PBEsol gives Be substituting for Cu (Be<sub>Cu</sub>) in delafossite LaCuO<sub>2</sub> in R-3m (6.25% Be) a calculated widest band gap in the vicinity of the Fermi level of 2.273 eV and a calculated E<sub>gap</sub> (HOMO-LUMO) of 0.000 eV.
B3LYP gives C substituting for N (C<sub>N</sub>) (next to 3 Zr) in Zr<sub>3</sub>Si<sub>3</sub>N<sub>8</sub> in R3 (1 in 16) (remark: doubtful) a calculated widest band gap in the vicinity of the Fermi level of 1.798 eV.
HSE06 gives a neutral As-site vacancy (V<sub>As</sub>) in HfAsO<sub>4</sub>F in C2/m (28-atom cell) a calculated widest band gap in the vicinity of the Fermi level of 3.079 eV, a calculated E<sub>gap</sub> (HOMO-LUMO) of 3.079 eV, a total spin magnetic moment of the cell of 1 μB and a max. atomic spin moment m<sub>s</sub> of 0.845 μB.
GW (G0W0 from HSE06) gives strontium tungstate (SrWO<sub>4</sub>) in C2/c a calculated widest band gap in the vicinity of the Fermi level of 7.091 eV and a calculated E<sub>gap</sub> (HOMO-LUMO) of 7.091 eV.
r2SCAN predicts that Sr substituting for K (site 3 of 3) in K3TaNb2O9 in Pm (1 in 6) has a calculated widest band gap in the vicinity of the Fermi level of 1.965 eV and a calculated E<sub>gap</sub> (HOMO-LUMO) of 0.000 eV.
TM predicts that Na substituting for Mg (Na<sub>Mg</sub>) in Mg<sub>6</sub>MnO<sub>8</sub> in Fm-3m (16.7% Na) has a calculated widest band gap in the vicinity of the Fermi level of 1.041 eV and a calculated E<sub>gap</sub> (HOMO-LUMO) of 0.000 eV.
WC predicts that BaAg<sub>2</sub>TiF<sub>8</sub> in P2/m has a calculated widest band gap in the vicinity of the Fermi level of 1.916 eV and a calculated E<sub>gap</sub> (HOMO-LUMO) of 1.916 eV.
DD-RSH-CAM gives Al substituting for In (Al<sub>In</sub>) in monoclinic indium niobate (12.5% Al) a calculated widest band gap in the vicinity of the Fermi level of 6.002 eV and a calculated E<sub>gap</sub> (HOMO-LUMO) of 6.002 eV.
PBEsol0 predicts that Li substituting for Mg (site 1 of 2) in Mg2PbMnO6 in R3 (1 in 8) has a calculated widest band gap in the vicinity of the Fermi level of 2.312 eV, a calculated E<sub>gap</sub> (HOMO-LUMO) of 0.000 eV, a total spin magnetic moment of the cell of 11 μB and a max. atomic spin moment m<sub>s</sub> of 2.790 μB.
HSE06 predicts that Cu substituting for Fe in Rb2FeSe2O6 in R-3m (1 in 4) has a calculated widest band gap in the vicinity of the Fermi level of 2.090 eV, a calculated E<sub>gap</sub> (HOMO-LUMO) of 1.836 eV, a total spin magnetic moment of the cell of 13 μB and a max. atomic spin moment m<sub>s</sub> of 3.656 μB.
HSE06 predicts that Mg substituting for Zn in chalcopyrite ZnGeP2 in I-42d (1 in 8) has a calculated widest band gap in the vicinity of the Fermi level of 1.965 eV and a calculated E<sub>gap</sub> (HOMO-LUMO) of 1.965 eV. When undoped ZnGeP2 (I-42d) is measured, the band gap is 2.0 eV (single crystal, absorption edge and electroreflectance).
PBEsol+D3(BJ) predicts that ordered GaP<sub>0.25</sub>As<sub>0.75</sub> in P3m1 has a calculated widest band gap in the vicinity of the Fermi level of 0.574 eV and a calculated E<sub>gap</sub> (HOMO-LUMO) of 0.574 eV. In the lab, GaP0.25As0.75 (alloy, F-43m) shows a band gap of 1.72 eV (film, photoluminescence).
HSE06 predicts that neutral Li at an interstitial site (Li<sub>i</sub>) in Ca<sub>6</sub>PtO<sub>8</sub> in Fm-3m (30-atom cell) (remark: doubtful) has a calculated widest band gap in the vicinity of the Fermi level of 1.973 eV.
r2SCAN gives a neutral O-site vacancy (V<sub>O</sub>) in hafnium silicate (HfSiO<sub>4</sub>) in I4<sub>1</sub>/amd (36-atom cell) a calculated widest band gap in the vicinity of the Fermi level of 3.512 eV and a calculated E<sub>gap</sub> (HOMO-LUMO) of 3.512 eV. Experimentally, undoped HfSiO4 (amorphous) has a band gap of 6.0 eV.
r²SCAN+rVV10 predicts that a neutral C-site vacancy (V<sub>C</sub>) (next to 4 Si) in silicon carbide (SiC) in Amm2 (48-atom cell) has a calculated widest band gap in the vicinity of the Fermi level of 0.535 eV and a calculated E<sub>gap</sub> (HOMO-LUMO) of 0.535 eV. Experiment gives undoped SiC (8-layer polytype, P63mc) a band gap of 2.8 eV (optical).
DD-RSH-CAM+SOC predicts that I substituting for Br (I<sub>Br</sub>) (site 1 of 3) in Nb<sub>2</sub>Tl<sub>5</sub>S<sub>4</sub>Br<sub>9</sub> in Immm (11.1% I) (remark: doubtful: the k-mesh, or the interpolation on it, may be too coarse) has a calculated widest band gap in the vicinity of the Fermi level of 3.298 eV and a calculated E<sub>gap</sub> (HOMO-LUMO) of 3.298 eV.
HSE06 gives ordered CdSe<sub>0.75</sub>Te<sub>0.25</sub> in P-4m2 a calculated widest band gap in the vicinity of the Fermi level of 1.297 eV and a calculated E<sub>gap</sub> (HOMO-LUMO) of 1.297 eV.
HSE06 gives Hg substituting for Cu in Cu2InGaS4 in I-42m (1 in 8) a calculated widest band gap in the vicinity of the Fermi level of 1.124 eV and a calculated E<sub>gap</sub> (HOMO-LUMO) of 0.000 eV.
HSE06+D3(BJ) gives Hf<sub>3</sub>Zr<sub>2</sub>S<sub>6</sub>Se<sub>4</sub> in P3m1 a calculated widest band gap in the vicinity of the Fermi level of 0.922 eV and a calculated E<sub>gap</sub> (HOMO-LUMO) of 0.922 eV.
PBE0 predicts that yttrium niobate (YNbO<sub>4</sub>) in P2/c has a calculated widest band gap in the vicinity of the Fermi level of 5.850 eV and a calculated E<sub>gap</sub> (HOMO-LUMO) of 5.850 eV. As measured, YNbO4 (monoclinic fergusonite, C2/c) has a band gap of 4.55 eV (powder, UV-vis diffuse reflectance).
PBEsol predicts that Ba2TiSnO6 in Fm-3m has a calculated widest band gap in the vicinity of the Fermi level of 3.023 eV and a calculated E<sub>gap</sub> (HOMO-LUMO) of 3.023 eV.
r2SCAN gives Ge substituting for C (Ge<sub>C</sub>) in thallium tetracyanoborate (TlBC<sub>4</sub>N<sub>4</sub>) in C2/c (1 in 16) a calculated widest band gap in the vicinity of the Fermi level of 3.125 eV and a calculated E<sub>gap</sub> (HOMO-LUMO) of 3.125 eV.
HSE06 gives Sn substituting for Al (next to 4 As) in Al3As2Sb in Pmn21 (1 in 12) a calculated widest band gap in the vicinity of the Fermi level of 0.801 eV and a calculated E<sub>gap</sub> (HOMO-LUMO) of 0.000 eV.
PBE0-1/3 predicts that Pb substituting for Eu (Pb<sub>Eu</sub>) in KEuPdO<sub>3</sub> in C2/m (1 in 6) has a calculated widest band gap in the vicinity of the Fermi level of 2.122 eV, a calculated E<sub>gap</sub> (HOMO-LUMO) of 2.122 eV, a total spin magnetic moment of the cell of 29 μB and a max. atomic spin moment m<sub>s</sub> of 5.971 μB.
LDA predicts that Be substituting for Sn (Be<sub>Sn</sub>) in 2H-tin disulfide in P-3m1 (1 in 9) has a calculated widest band gap in the vicinity of the Fermi level of 0.475 eV and a calculated E<sub>gap</sub> (HOMO-LUMO) of 0.000 eV. In the lab, SnS2 (P-3m1) shows a band gap of 2.21 eV (single crystal, grown by chemical vapor transport).
HSE06 gives Te substituting for Zn (Te<sub>Zn</sub>) in sphalerite (zinc sulfide) (1 in 16) a calculated widest band gap in the vicinity of the Fermi level of 2.249 eV and a calculated E<sub>gap</sub> (HOMO-LUMO) of 2.249 eV. When undoped ZnS (zincblende, F-43m) is measured, the band gap is 3.66 eV (300 K, direct).
revPBE0 predicts that P substituting for Sn (P<sub>Sn</sub>) in Sn<sub>2</sub>TiO<sub>4</sub> in P4<sub>2</sub>/mbc (1 in 8) (remark: doubtful: the cells may be in different spin or electronic states, so their differences needn't come from the stated change) has a calculated widest band gap in the vicinity of the Fermi level of 1.573 eV, a total spin magnetic moment of the cell of 0.000 μB and a max. atomic spin moment m<sub>s</sub> of 0.000 μB. Measurements on Sn2TiO4 (P42/mbc) find an optical gap of 1.5 eV (roughly, the onset of the photovoltage, at an unstated temperature, by surface photovoltage spectroscopy, on a powder).
HSE06 gives a neutral Cl antisite on the Br site (Cl<sub>Br</sub>) in ordered LiCl<sub>0.75</sub>Br<sub>0.25</sub> in Pm-3m (32-atom cell) a calculated widest band gap in the vicinity of the Fermi level of 7.396 eV and a calculated E<sub>gap</sub> (HOMO-LUMO) of 7.396 eV.
GW (G0W0 from PBEsol) predicts that a neutral Pt antisite on the Sn site (Pt<sub>Sn</sub>) (next to 4 S and 2 Se) in SnPtS<sub>3</sub>Se in C2/m (48-atom cell) has a calculated widest band gap in the vicinity of the Fermi level of 1.430 eV and a calculated E<sub>gap</sub> (HOMO-LUMO) of 1.430 eV.
CAM-B3LYP gives Cr substituting for Ga (site 1 of 2) in GaSe in P-6m2 (1 in 16) a calculated widest band gap in the vicinity of the Fermi level of 0.572 eV, a calculated E<sub>gap</sub> (HOMO-LUMO) of 0.000 eV, a total spin magnetic moment of the cell of 3 μB and a max. atomic spin moment m<sub>s</sub> of 3.461 μB. When undoped GaSe (P-6m2) is measured, the band gap is 2.0 eV (300 K).
HSE06 gives Sn<sub>3</sub>PtS<sub>7</sub>Te in R3m a calculated widest band gap in the vicinity of the Fermi level of 1.026 eV and a calculated E<sub>gap</sub> (HOMO-LUMO) of 1.026 eV.
PBE0@PBE predicts that Ga<sub>2</sub>AlAs<sub>3</sub> in I-4m2 has a calculated widest band gap in the vicinity of the Fermi level of 2.278 eV and a calculated E<sub>gap</sub> (HOMO-LUMO) of 2.278 eV.